First-principles data

Compound	Symmetry	Case	Method	Remark	Cell volume per atom [Å³/atom]	measured
rhombohedral Ir3 Rh1 Sr2	No. 166	-	r2SCAN	-	19.0	-
orthorhombic Cl1 Se1 Y1	No. 59	-	vdW-DF-C09	-	27.6	-
monoclinic K3 Nb1 O2 S1 Se1	No. 8	-	PBEsol	-	27.8	-
tetragonal Ac1 C2 N4 Na1	No. 97	-	r2SCAN	-	13.7	-
orthorhombic Al2 Co4 In1 Mn1	No. 47	-	HSE06	doubtful	14.0	-
tetragonal Ag3 La4 Zn1	No. 123	P = 8 GPa	HSE06	-	24.7	-
monoclinic Cd2 Mg1 S1 Se2	No. 8	-	r2SCAN	-	26.7	-
monoclinic Ag3 Au8	No. 12	-	EAM (force field)	-	16.8	-
rhombohedral Al1 As1 Se1 Zn1	No. 160	-	r2SCAN	-	22.8	-
cubic Au1 Ni1 Pd1 Sn1	No. 216	-	r2SCAN	-	15.7	-
monoclinic Hg2 S1 Se1 Te6 Zn6	No. 8	-	Stillinger-Weber (force field)	-	27.9	-
Ti2GeC MAX phase	No. 194	-	r²SCAN0	-	13.0	-
In0.492Ga0.508P	No. 216	randomly mixed alloy	r²SCAN+rVV10	-	22.6	-
ZrScAg8	P4/m	-	WC	-	17.4	-
MgIrPdZn	F-43m	-	r2SCAN	-	14.3	-
orthorhombic tridymite (silica)	No. 20	uniaxial [100] strain of -1%	PBEsol	-	15.2	unstrained SiO2 (C2221): volume 15.08 Å³/atom (diffraction)
Cd2ZnGa3As3S3	Pmm2	-	HSE06	-	23.2	-
La3Au3SbP2H3	R3	-	HSE06	-	18.8	-
tetragonal Cr1 Ti1 V2	No. 123	-	MS-B86bl	-	13.5	-
tetragonal Ag1 Ba2 Ir3 Sn4	No. 115	-	r2SCAN	-	24.1	-
hexagonal Cr1 Ir6 Mo1	No. 187	-	r2SCAN	-	14.1	-
Ca4AlSn3	I4/mcm	-	PBEsol	-	26.9	-
MgCd2Hg2Te5	Imm2	+1.5% biaxial strain in the (001) plane	HSE06	-	35.3	-
cubic calcium scandate	No. 227	-	r2SCAN	-	13.3	CaSc2O4 (Pnma): volume 11.80 Å³/atom (diffraction)